First-principles data

MgB4 (Pnma) by PBE0 -> volume per atom 8.8 Å^3/atom; vs observed: volume 9.04 Å³/atom (diffraction)